Computed values

calcite-type GaBO3 (R-3c)
functional: PBE
volume per atom: 9.0 Å^3/atom
measured: volume = 8.53 Å³/atom (100 K, diffraction)

rhombohedral LuCrO₃ (R3c)
functional: r2SCAN+U
largest altermagnetic splitting between spin-up and spin-down bands: 0.15 eV
energy of the lowest non-altermagnetic order relative to the lowest altermagnetic order: 4.1 meV per magnetic atom

monoclinic Sn₂NBr (C2/c)
functional: optB86b-vdW
enthalpy of formation: -0.24 eV per atom

rhombohedral Bi₂AlRuO₆ (R3), 1:1 superlattice
functional: PBEsol
largest atomic spin magnetic moment: 0.660 μB

rhombohedral PdPtAsI (R3m), 2D form, number of layers: 3
functional: PBE+D3(BJ)
energy of cleavage: 0.79 J/m²

rhombohedral MgMnS₂ (R-3m), double counting: following, kelvin: 600
functional: PBEsol+DMFT at 600 K, paramagnetic
DMFT band gap in the paramagnetic phase: 3.0 eV
largest persistent on-site moment along one axis in the paramagnetic DMFT solution: 4.8 μB
maximum instantaneous local moment along a single axis (DMFT): 4.82 μB

tetragonal VMnNi₂Sb₂ (I-42d)
functional: r2SCAN+rVV10
density: 7.71 g/cm3
energy relative to the most stable decomposition products: 8 meV atom⁻¹
cohesion energy: 4.29 eV per atom
total density of states (TDOS) at E_F: 0.63 per eV per atom

monoclinic Li₃TcO₅ (Pc)
functional: r2SCAN+rVV10
density: 3.58 g/cm3
energy relative to the most stable decomposition products: 61 meV atom⁻¹
cohesion energy: 4.75 eV per atom

KNiCoF6 (P4/nmm)
functional: r2SCAN+U
calculated direct band gap: 1.17 eV

TiP-type ZrAs, (0001)-plane biaxial strain: +1%
functional: LDA
electronic DOS in a window of about ±0.2 eV centered on the Fermi energy: 0.321 states/eV per atom

tetragonal RuCoSi₂ (P4/mmm)
functional: PBEsol
density: 7.860 g/cm3
⟨d_NN⟩: 2.434 Å
a: 2.875 Å
cell parameter along the c axis: 5.525 Å
mean Si-site bond distance (CN = 14): 2.621 Å

cubic VZn₃ (Pm-3m), at 2 GPa
functional: LDA
electronic DOS in a window of about ±0.2 eV centered on the Fermi energy: 0.445 states/eV per atom
mean Fermi velocity ⟨v_F⟩: 3.887 10⁵ m/s

hexagonal SnTaS₂ (P6₃/mmc)
functional: r2SCAN
enthalpy of formation: -0.94 eV per atom

Ga-doped Ge (10^19.9 cm⁻³) grown at 850 °C
functional: HSE (25% exact exchange in Si, 33% in Ge) defect energies with mass action
log₁₀(p/cm⁻³): 19.90
log10 of the solubility limit in cm⁻³: 20.68
μ − μ_sat: -0.523 eV

stolzite (PbWO₄)
functional: an optimally tuned hybrid (PBE-based, with a spin-orbit correction)
calculated energy difference ΔE_g between the smallest direct and fundamental band gaps using the optimally tuned (OT) hybrid: 0.12 eV

monoclinic CoAsP (P2₁)
functional: GW (G₀W₀@PBE)
calculated bandgap energy: 0.88 eV

trigonal HfNbC₂ (P3m1)
functional: PBE
a: 3.209 Å
cell parameter along the c axis: 5.309 Å

hexagonal NaN₃ (P6₃/mmc)
functional: r2SCAN+rVV10
enthalpy of formation: -0.19 eV per atom
measured: NaN3 (R-3m): formation enthalpy = 21.25 kJ/mol (298 K)

trigonal SnGe₄Si (P3m1)
functional: PBE
electronic DOS in a window of about ±0.4 eV centered on the Fermi energy: 0.063 states/eV per atom

tetragonal MgMnFe₂As₂ (P4mm), double counting: fixed, kelvin: 600
functional: PBEsol+DMFT at 600 K with a fixed double counting
magnetic-ion character at the poorer band edge in DMFT, set to 0 if gapless or if a wide band determines the gap: 0.0 %

tetragonal TiNbCN (I4₁md)
functional: LDA
enthalpy of formation: -1.28 eV per atom

Cs2Zn3N2S (P-1)
functional: r2SCAN
calculated bandgap energy: 1.25 eV

orthorhombic K₂PbMnS₄ (I222), double counting: following, kelvin: 600
functional: PBEsol+DMFT at 600 K
share of the density of states projected onto magnetic ions at the poorer edge of that gap: 0.0 %

CuAu-ordered Ga2PAs (P-4m2), +2.25% biaxial strain in the (001) plane
functional: PBE+D3
volume per atom: 22.7 Å^3/atom